Computed values

formula	space group	case	functional	remark	result
CsTaB2O6	Pmn21	-	r²SCAN	-	maximum phonon frequency 1533 cm^-1; zone-center wavenumber ν_LO of the highest longitudinal mode 1533 cm^-1
trigonal ClH2N3Sr6	#164	-	r²SCAN	-	Cl NQCC (absolute value) 4.14 MHz; highest pure quadrupole resonance frequency of chlorine 2.07 MHz
orthorhombic BiLiO4Pb2	#59	-	r²SCAN	-	r2SCAN band gap without spin-orbit coupling 2.16 eV
rhombohedral Bi2MnNaO6	#146	-	r2SCAN+U	-	electron DOS effective mass 7.7 m₀; effective density of states for electrons at T = 300 K 5.4e+20 cm⁻³; CB1–CB2 separation within the CBM spin channel 1.23 eV; energy of the opposite-spin conduction band minimum above the CBM 1.97 eV; hole effective mass m_h* 4.5 m₀; DOS effective mass m*_DOS (holes) 7.8 m₀
monoclinic B4LaO12Sc3(11-1)	#15	O termination above 2 O, from the bulk band edges	r²SCAN	-	surface ionization potential 6.87 eV
amorphous Ge17Sb13As9Se61	-	-	r2SCAN+rVV10	a learned potential made the glass	mass density ρ_m 4.551 g/cm³; E 16.467 GPa; average coordination number 2.573; average nearest-neighbor bond length 2.468 angstrom; formation energy -0.166 eV atom⁻¹
tetragonal HfO4Si	#141	P substitutional on Si	HSE	some electrons of P_Si(-5) may be the host's own; P_Si(-5) may not be converged	metastable transition level ε(4-/5-) measured from the VBM 6.52 eV; metastable transition level ε(4-/5-) measured down from the CBM 0.72 eV
orthorhombic BCa2HN2	#62	-	an estimate of Ce³⁺'s light (PBEsol ΔSCF and a learned potential's force constants)	-	Ce(III) luminescence Stokes shift (est.) 0.44 eV; estimated PL linewidth of each Ce(III) doublet component at T = 300 K 317 meV